When cubic NbRuSb (110)/tetragonal AlInAs₂ (100) [zincblende (110)] is calculated with r2SCAN+rVV10, the work of separation is 2.20 J/m², the shortest distance across is 2.52 Å and the interface dipole is 0.10 eV.
We ran DFT (r2SCAN) on a-Fe₈₈B₁₂ (remark: a learned potential made the glass) and found that its density is 7.460 g/cm³, its mean coordination is 12.34, its mean bond length is 2.516 Å and its formation energy is 0.092 eV/atom.
We ran r2SCAN+rVV10 on Ba6Se5S [C2/m] and found that its mean Bader basin volume (Ba) is 28.4 Å³, its mean Bader basin volume (Se) is 43.3 Å³ and its mean Bader basin volume (S) is 39.2 Å³.
When GaO₄P [C222₁] is calculated with DFT (r2SCAN), the static dielectric constant is 4.7. In the lab, GaO4P (alpha-quartz type, P3121) shows a static permittivity of 6.6 (single crystal, along c, 298 K, unclamped, at 1 kHz).
When CCo₆Ti₂ [Fm3̄m] is calculated with DFT (r2SCAN), the field gradient Vzz (Ti) is 0.00 ×10²¹ V/m², the field gradient Vzz (Co) is -0.14 ×10²¹ V/m², the field gradient's asymmetry (Co) is 0.00, the quadrupole coupling size (Co) is 1.41 MHz, the highest NQR line (Co) is 0.302 MHz and the field gradient Vzz (C) is 0.00 ×10²¹ V/m².
When Pd₁₂Pt₃Zn [P4/mmm] is calculated with DFT (r2SCAN), the resistivity times mean free path along worst axis is 14.2 ×10⁻¹⁶ Ω m² and the spin polarisation of current is 16 %.
We ran r2SCAN+rVV10 on Sr3SnAt2 [Immm] and found that its nearest neighbours (Sr–Sn) is 3.23 Å and its nearest neighbours (Sr–At) is 3.42 Å.
We ran r2SCAN+U+rVV10 on AgCl₃Co [C2/c] and found that its distance to the next valence band of its spin is 0.01 eV.
We ran DFT (r2SCAN) on CuGa₂Li₄Ni [P4̄m2] and found that its electrons per atom (filled shells, Ga 4p) is 3.0 and its band centre from the Fermi level (filled shells, Ga 4p) is -2.26 eV.
When monoclinic Cu₂S₃Si (strained +5.4% in shear between [010] and [100]) is calculated with ωB97X, the computed band gap is 7.46 eV. In the lab, unstrained Cu2S3Si (Cc) shows a band gap of 2.56 eV (powder).
We ran r2SCAN+rVV10 shifted to the HSE06 gap on Hg₂MgTe₃ [Cc] and found that its computed onset above band gap is 0.04 eV, its onset of direct absorption at 10 per μm is 2.17 eV, its direct absorption at 589 nm is 8.9 per μm and its efficiency of an ideal solar cell 0.5 μm thick by direct absorption is 30.4 %.
We ran hybrid DFT (HSE06) on Na2ZnB6O11 [C2/c] and found that its computed band gap is 6.71 eV.
We ran r2SCAN+rVV10 with HSE06 band edges on P212121 BaSiO3(001) on F-43m ZnS(110) and found that its valence offset (film less substrate) is -1.94 eV and its conduction offset (film less substrate) is 1.11 eV.
We ran DFT (r2SCAN) on AsMg₂Pt₈ [P4/mmm] and found that its field gradient Vzz (Mg) is 0.01 ×10²¹ V/m², its field gradient Vzz (As) is 3.62 ×10²¹ V/m², its field gradient's asymmetry (As) is 0.00, its quadrupole coupling size (As) is 27.2 MHz and its highest NQR line (As) is 13.6 MHz.
We ran r2SCAN+rVV10 and HSE06 on GaLa₃MnSe₇ [P6₃] and found that its static dielectric constant is 18.2.
When Al₃Ba₂FO₆ [P1̄] is calculated with DFT (r2SCAN), the volume is 15.3 Å³ per atom.